Simulation summary

compound; space group; case; theory; remark; result; expt.
CoI2; P-3m1; -; PET-OMat-S (machine-learned potential); doubtful: it includes the strain energy of another functional's geometry; energy of formation -0.14 eV/atom; formation enthalpy = -21 kcal/mol (CdI2 type, 298 K)
MgLi₂O₂; P3̄m1; -; PBE+D3(BJ); -; "lowest optical phonon at the zone centre (negative if imaginary) 317.2 cm⁻¹; mean electronic relative permittivity 3.030; long-wavelength refractive index (mean over directions) 1.741; birefringence (extraordinary less ordinary index) 0.011"; -
half-Heusler ThPtSn; -; (111) slab; r2SCAN+rVV10; may be polar; surface energy 1.70 J/m2; -
Sb4O4(SO4)(OH)2; Pca21; -; r2SCAN+rVV10; -; net moment 0.00 μB/atom; -
CsCr2F6; P212121; -; r2SCAN+U; -; energy of formation -2.95 eV/atom; -
CsAgFeF₆; C2/c; -; r2SCAN; -; volume 17.1 Å³/atom; CsAgFeF6 (Pnma): volume = 16.27 Å³/atom (diffraction)
Cs2VAs2; Ibam; -; a learned potential, which relaxed it where DFT didn't; -; "volume, as a learned potential alone relaxes it 34.85 Å³ per atom; formation energy, as a learned potential alone relaxes it -0.550 eV per atom; energy above rivals, as a learned potential alone relaxes it -17 meV per atom"; -
TiSiC2; R3m; -; PW91; -; hole mass (harmonic mean over directions) 1.373 m_e; -
ordered HgI₁.₅Br₀.₅; Pmm2; -; r2SCAN+D3; -; "density 6.15 g/cm³; energy above competing phases 12 meV/atom"; -
vacancy-ordered double perovskite thallium zirconium chloride; -; -; r2SCAN; -; net moment 0.00 μB/atom; -
Ag2Fe3Cl13; P1; -; r2SCAN+rVV10; -; computed band gap 0.43 eV; -
CaAuSb; F4̄3m; constrained to the CaAuBi lattice; PBEsol; -; density of states within about 0.2 eV of the Fermi level 0.088 states/eV per atom; -
NbMoBeB2; Cmcm; -; r2SCAN; -; energy of formation -0.54 eV/atom; -
CeNiBe; P6̄2m; -; r2SCAN; -; phonon-limited resistivity at 300 K 66.1 μΩ cm; -
BaRh4Sb12; Im-3; -; PBEsol; -; "mean linear thermal expansion at 300 K in the full quasi-harmonic approximation by PBEsol 9.1 10⁻⁶/K; share of the other modes' expansion at 300 K that stiffening modes cancel, by PBEsol 0.0 %"; -
B-doped diamond (C) with a dopant concentration of 10^19.6 cm⁻³, annealed at 600 °C after growth at 1700 °C and a hydrogen pressure of 10^−1 bar; -; -; VASP (PBEsol); hydrogen from H2 or its compound with the anion, whichever gives it the lower chemical potential; "log10 of the holes per cm³ 18.59; acceptor level 0.253 eV; log10 of the solubility per cm³ 20.32; supersaturation -0.651 eV"; -
NaGaTe₂; I4̄2d; constrained to the CuGaTe₂ lattice; PBEsol+D3(BJ); -; mean electron mass 0.47 m_e; -
PTO (PbTiO₃); P4mm; -; PBEsol; without LO-TO splitting; top optical phonon 647 cm-1; highest zone-centre phonon = 794 cm⁻¹ (tetragonal, single crystal, A1(LO3) mode, Raman)
AgCuIn; F4̄3m; -; r2SCAN; -; volume 19.1 Å³/atom; -
Ag₂In₂Sn; Cm; -; PBEsol; -; density of states within about 0.2 eV of the Fermi level 0.365 states/eV per atom; -
Rb₂Na₃IO₆; C2/m; -; r2SCAN+rVV10; -; "shear modulus 32 GPa; Young's modulus 82 GPa"; -
Ti2VCN2; I4/mmm; -; r2SCAN; -; "density of states within about 0.2 eV of the Fermi level 0.399 states/eV per atom; shear modulus (Hill average) 205.2 GPa; Young's modulus (Hill average) 500.2 GPa; elastic constant C11 605.6 GPa; elastic constant C12 205.6 GPa; elastic constant C13 129.5 GPa"; -
ClF; P21/c; -; r2SCAN+rVV10; -; computed band gap 2.59 eV; -
cesium chromium triiodide (CsCrI₃); P6₃/mmc; -; r2SCAN; -; "largest atomic moment 3.81 μB; magnetisation 0.24 T; size of the spin polarisation at Fermi level 100 %; lead of parallel spins over the best other order 8 meV per magnetic atom"; CsCrI3 (β, Pbcn): ordered moment = 3.16 μB (for Cr, 1.2 K, neutron diffraction)